Na2PbSnF6 (R3) was studied in DFT-r2SCAN, where its average QTAIM atomic volume of Na equals 8.2 Å^3, its average QTAIM atomic volume of Pb equals 24.3 Å^3, its average QTAIM atomic volume of Sn equals 23.4 Å^3 and its average QTAIM atomic volume of F equals 15.8 Å^3.
tantalum disulfide (P63/mmc) was studied in DFT-r2SCAN, where its E_f equals -1.20 eV per atom. Experimentally, it has a formation enthalpy of -354 kJ/mol, or -1.223 eV/atom (powder, Kubaschewski's thermochemical tables).
Cs3SbSeS3 (R3c) was studied in r²SCAN+rVV10, where its formation energy relative to the convex hull equals 28 meV/atom, its atomization energy per atom equals 3.23 eV per atom, its theoretical density equals 3.95 g/cc and its formation enthalpy with spin-orbit coupling equals -1.093 eV per atom.
C12H8N4S4Zn (C2/c) was studied in r²SCAN+rVV10, where its formation energy relative to the convex hull equals 239 meV/atom, its atomization energy per atom equals 4.96 eV per atom and its theoretical density equals 1.69 g/cc.
Within DFT-PBEsol, a neutral silicon monovacancy in Mn2FeSi (I4/mmm) (32-atom supercell, elemental reference states) (remark: doubtful) is found to have an E_form of 4.14 eV.
Within r²SCAN+U, TlCeMo2O8 (P-3m1) is found to have a formation energy relative to the convex hull of 44 meV/atom and a theoretical density of 4.47 g/cc.
Within DFT-r2SCAN, BaAcBiO4 (Imma) is found to have an average volume per atom of 20.9 Å3/atom.
Within vdW-DF, HgMgS2 (R3m) is found to have an average volume per atom of 26.1 Å3/atom.